r2SCAN gives NbNi4Ga4 [P63/mmc] an incompressibility of 163 GPa.
r2SCAN gives CaTcH8 [I4mm] a max. atomic moment of 0.28 Bohr magnetons, a spontaneous magnetization of 0.00 T and an E(lowest non-FM order) − E(FM) of -16 meV per magnetic atom.
PET-MAD-S 1.6 (machine-learned potential) predicts that Au5Sn [R32] has a volume of 18.6 Å^3/atom. When Au5Sn (R32) is measured, the volume is 17.88 Å³/atom (diffraction).
HSE06 predicts that BaTeO3 (barium tellurite) [R3m] has a calculated E_gap of 2.22 eV. Experiment gives BaTeO3 (P21/m) a band gap of 3.7 eV (powder, diffuse reflectance).
PBEsol gives cubic perovskite caesium calcium chloride [Pm-3m] a volume of 30.6 Å^3/atom.
r2SCAN predicts that Li4Ta2S7 [C2/m] has a volume of 19.3 Å^3/atom.
r2SCAN gives NaReN2 [P63/mmc] a volume of 10.4 Å^3/atom.
PBE predicts that Ir4PbB4 [P42/n] has a crystal density of 14.23 g/cc, an energy relative to competing phases of 56 meV/atom, a cohesive energy (E_coh) of 6.50 eV/atom and a D(EF) of 0.35 per eV per atom.
r2SCAN predicts that ScZrAu2 [Pm] has a crystal density of 10.90 g/cc, a cohesive energy (E_coh) of 4.86 eV/atom and a D(EF) of 0.64 per eV per atom.
r2SCAN+D4 predicts that Li2BiO2(OH) [P21/m] has a minimum energy spacing between the highest and second-highest valence bands near the band edge of 0.29 eV, a hole effective mass in the lightest direction of 0.32 m_e, a splitting between the top two valence bands at the VBM of 0.33 eV and a hole effective mass averaged in the layer plane of 0.46 m_e.
r2SCAN+U gives Ag2CrF6 [C2/m] a crystal density of 5.13 g/cc and an energy relative to competing phases of 25 meV/atom.
r2SCAN predicts that LiCuSb [F-43m] has an Ep,mid/Ep,max of the three principal plasma energies of 1.
r2SCAN gives Tm4SeS5 [P1] an enthalpy of formation of -2.35 eV/atom.
PBE predicts that w-indium mononitride (-1% equibiaxial strain in (10-10)) has a strain energy of 2.181 meV/atom and a direction-averaged in-plane stress σip (positive for tension) of -2.083 GPa.
PBEsol gives half-Heusler titanium cobalt antimonide (+2.4% equibiaxial strain in (001)) a lowest optical-branch frequency at the BZ center (negative for an imaginary mode) of 213.4 cm⁻¹, a lattice thermal conductivity (κxx + κyy + κzz)/3 at 300 K of 19.51 W m-1 K-1, a lattice thermal conductivity perpendicular to the c axis at 300 K of 18.57 W m-1 K-1, a κph ∥ c at 300 K of 21.40 W m-1 K-1 and an average κL at 300 K (isotopically pure) of 20.03 W m-1 K-1. In the lab, unstrained TiCoSb (F-43m) shows a thermal conductivity of 19 W/(m K) (polycrystal, 295 K). In the lab, unstrained TiCoSb (half-Heusler, F-43m) shows a thermal conductivity of 24 W/(m K) (298 K) and a thermal conductivity of 8.07 W/(m K) (300 K, lattice part, electronic part subtracted by Wiedemann-Franz law).
r2SCAN gives vacancy-ordered double perovskite rubidium hexachlorostannate(IV) [Fm-3m] a volume of 29.3 Å^3/atom. Measurements on Rb2SnCl6 (Fm-3m) find a volume of 28.94 Å³/atom (diffraction).
PBEsol gives Ta3NbAs3P [C2] (+2.4% equibiaxial strain in (001), other strain components zero) a calculated E_gap of 0.00 eV.
r2SCAN predicts that perovskite CdTcO3 has a volume of 11.4 Å^3/atom.
r2SCAN gives LiBeP [P4/nmm] a clamped-ion dielectric permittivity ε(∞) of 7.49, a lowest optical phonon frequency ω_opt(Γ) of 206 cm⁻¹ and a highest optical phonon frequency for q → 0 including the nonanalytic term of 638 cm⁻¹.
r2SCAN gives Rh6CdAs4 [P-6m2] a mean absorption cross section per unit volume of a small sphere in water at wavelengths from 700 to 1350 nm of 5.2 μm² per μm³ and a mean absorption cross section per unit volume of a small sphere in water at wavelengths from 400 to 700 nm of 12.2 μm² per μm³.
PET-OMat-S (machine-learned potential) gives LaSi2 (lanthanum disilicide) [I4/mmm] a volume of 25.6 Å^3/atom.
r2SCAN gives K3Lu(BO3)2 [Pnnm] a magnetic moment per atom of 0.00 Bohr magnetons per atom.
PET-MAD-S 1.6 (machine-learned potential) predicts that cubic potassium metatantalate (+1.5% equibiaxial strain in (001), other strain components zero) has a strain energy of 8.026 meV/atom and a direction-averaged in-plane stress σip (positive for tension) of 6.534 GPa.
r2SCAN gives BaCaCl8 [C2/m] a high-frequency dielectric constant ε∞ (r2SCAN) of 3.07.